Computed values

MnWO4 (space group P-1) by HSE06 (remark: not the ground state) => largest on-site spin moment 4.395 μ_B [measured: MnWO4 (P2/c): ordered moment = 4.6 μB (for Mn, at a low temperature, by neutron powder diffraction, on a polycrystal)]
Pd$_{9}$Nb$_{2}$Sc (space group #123) by r²SCAN => Nb quadrupolar coupling constant C$_{Q}$ (absolute value) 9.83 MHz, highest Nb NQR frequency 1.64 MHz
PtSn$_{2}$HfS$_{8}$ (space group #12) by HSE12s => calculated minimum direct energy gap 1.671 eV
RhZn$_{7}$ (space group #225) by PET-OMat-S (machine-learned potential) => polycrystalline P-wave velocity 4.343 km s⁻¹, transverse wave speed c$_{T}$ in a polycrystalline solid 2.067 km s⁻¹, θ$_{D}$ from the mean sound velocity 284.6 K
Al$_{3}$Cu$_{2}$La$_{2}$ (space group #12) by r²SCAN => Drude plasma energy ħΩ_p 3.47 eV, RMS Fermi velocity 4.18 ×10⁵ m/s, ρ$_{0}$ × λ 18.7 ×10⁻¹⁶ Ω m², smallest intraband plasma frequency 2.97 eV, maximum plasma energy ħω_p 3.74 eV, ρ × λ (best axis) 16.0 ×10⁻¹⁶ Ω m²
NbIr$_{3}$ (100)/MgTe (10-10) junction, lattice match 2 by r²SCAN+rVV10 (remark: this method failed a lab check: work of separation) => ideal work of separation 2.11 J m-2
RbAsF6 (space group R-3) by r²SCAN => rigidity modulus 9.7 GPa, Young's modulus E 24.8 GPa, Poisson ratio 0.28, ρ 3.79 g/cm3, bulk modulus 18.4 GPa, A^U 1.3
Pd$_{2}$CaSr$_{7}$O$_{12}$ (space group #155) by r²SCAN => in-plane (ab) hole effective mass 2.3 m_e, hole effective mass along the c axis 1.7 m_e
monoclinic GaAlO3 (space group C2/m), Mg on Ga's site by DD-RSH-CAM (remark: further charges may be stable) => (−1/0) CTL above the VBM 2.40 eV, (−1/0) CTL below the CBM 4.61 eV
Al$_{2}$O$_{3}$ (aluminum oxide) (space group #163) by r²SCAN => mean atoms-in-molecules (AIM) basin volume for Al 3.2 Å^3, mean atoms-in-molecules (AIM) basin volume for O 12.8 Å^3
P63mc CdS(10-10) on P4/nmm LaSF(001) by r²SCAN+rVV10 with HSE06 band edges => VBO (CdS relative to LaSF) 0.670 eV, CBO (CdS relative to LaSF) 0.508 eV
TiAg$_{3}$F$_{7}$ (space group #160) by r²SCAN => phonon cut-off frequency ν$_{max}$ 580 cm^-1, maximum ω$_{LO}$(Γ) 580 cm^-1, arithmetic mean of the phonon frequencies 236 cm^-1, Θ$_{D}$ from the first moment of the phonon DOS 453 K, width of the widest forbidden frequency range between phonon bands 44 cm^-1, ZPE 43.9 meV per atom
Tc$_{2}$N (space group #194) by HSE06 => calculated electronic band gap 0.0 eV
Al$_{2}$Cu$_{2}$TeSe$_{3}$ (space group #5) by the study of doping limits (r²SCAN, against HSE06's band edges) => E$_{C}$ − E$_{F}$ at the n-type doping limit 1.046 eV, E$_{pin}$(p-type) − E$_{VBM}$ 0.02 eV
ZrPt2 (space group Pnma) by r²SCAN => ε$_{1}$ at 633 nm 5.0, imaginary part of the relative permittivity at 633 nm 25
CuRh$_{2}$Sr$_{3}$ (space group #167) by r²SCAN => bulk elastic modulus 49 GPa
MnMo (space group #227) by GGA-PBEsol => rigidity modulus 107 GPa, Young's modulus E 279 GPa
NpSc$_{2}$Rb$_{3}$S$_{6}$ (space group #12) by r²SCAN+rVV10 => energy above the convex hull 14 meV per atom, E$_{coh}$ 4.83 eV atom⁻¹, ρ 4.20 g/cm3, formation energy with SOC -1.962 eV atom⁻¹
Mo$_{2}$CuCaBa$_{2}$F$_{14}$ (space group #15) by r²SCAN+U => ρ 4.81 g/cm3
InSiTe3 (space group P-31m), at 600 K by r²SCAN+rVV10 => cubic anharmonic force as a percentage of the harmonic force at classical thermal displacements 26, percentage share of four-phonon interactions in the scattering of heat-conducting phonons 12, coherences' conductivity κ$_{C}$ as a percentage of total lattice thermal conductivity 13
AgPt$_{8}$La$_{3}$ (space group #160) by r²SCAN => absorption cross section per unit volume of a small sphere in water from 400 to 700 nm 14 μm²/μm³, absorption cross section per unit volume of a small sphere in water from 700 to 1350 nm 4.6 μm²/μm³
AcN (actinium nitride) (space group #186), (10-10) face by r²SCAN+rVV10 => surface energy σ 0.9 J m-2
BeCd$_{3}$Se$_{4}$ (space group #215) by HSE06 => calculated E$_{g}$ (direct) 2.12 eV, bandgap calculated with spin–orbit coupling (SOC) 1.98 eV, calculated smallest direct gap including spin–orbit coupling (SOC) 1.98 eV
Hf$_{4}$CuSi$_{4}$ contact to Si (110) by r²SCAN with HSE06 band edges (remark: this method failed its lab check) => n-type barrier height 0.26 eV, p-type barrier height 0.86 eV
KGdZnS3 (space group Cmcm) by r²SCAN+rVV10 => magnetic moment 0.0 μB per atom
C$_{18}$H$_{9}$BO$_{3}$ (space group #15) by HSE06 => calculated E$_{g}$ (direct) 3.50 eV, bandgap calculated with spin–orbit coupling (SOC) 3.45 eV
MgTa2S4 (space group Imm2), at 600 K by r²SCAN => median free path of the heat carriers 30 nm, median v$_{g}$ of heat-carrying phonons 3.1 km s⁻¹, median relaxation time τ of the heat carriers 9.9 ps
SrCu2(TeO3)2Cl2 (space group P21) by r²SCAN => magnetic moment 0.0 μB per atom
C28H18N2O2 (space group P21/c) by MACE-MPA-0+D3(BJ) (machine-learned potential) (remark: doubtful: it relaxed to a cell whose proportions differ from the given one's by over 8%) => average volume per atom 10 Å3/atom [measured: volume = 9.75 Å³/atom (296 K, diffraction)]
MnAu5 (space group Pmmn), +2.4% biaxial strain in the (100) plane by BEEF-vdW => calculated electronic band gap 0.0 eV
CaGeF (space group #166), temperature: 300 K by r²SCAN => lattice thermal conductivity along the a axis 4.1 W/m·K, κ$_{L}$ along b 4.1 W/m·K, lattice thermal conductivity along the c axis 3.9 W/m·K
NaKSi$_{2}$O$_{5}$ (space group #14), temperature: 600 K by r²SCAN => median group speed of heat-carrying modes in the direction of poorest heat conduction 2.0 km s⁻¹, median lifetime of the phonons responsible for heat conduction along the hardest heat-flow direction 2.3 ps